Computed values

When the 2D heterostructure InOBr/In2Se3-down is calculated with r2SCAN+rVV10 with HSE06 band edges (remark: this method failed a lab check: barrier for holes), the valence band offset of In₂Se₃-down with respect to InOBr is 2.45 eV.
Experiment gives unstrained Bi2Te2Se (kawazulite, rhombohedral tetradymite-type, R-3m) a band gap of 0.3 eV (single crystal, 295 K, infrared reflectance with Kramers-Kronig analysis). We ran evGW0@r2SCAN on tetradymite-type Bi2Te2Se (R-3m) (+5.4% shear strain between [11-20] and [1-100]) and found that its calculated minimum direct band gap is 0.557 eV.
We ran PBEsol + SOC on GePt₂ (I4/mmm) and found that its electron-phonon coupling parameter λ_ep is 0.29, its partial λ of the lowest three phonon branches relative to λ_tot is 73 %, its superconducting transition temperature is 0.00 K, its superconducting critical temperature T_c (anisotropic calculation) is 0.11 K, its Sommerfeld constant γ including the electron-phonon factor (1 + λ) is 2.5 mJ/(K² mol of formula units) and its electronic density of states N(E_F) for both spin directions is 0.27 per eV per atom.
We ran r2SCAN+rVV10 on Nb(110) on Pd2Si(11−21) (Fe2P structure) and found that its metal–substrate distance is 2.01 angstrom.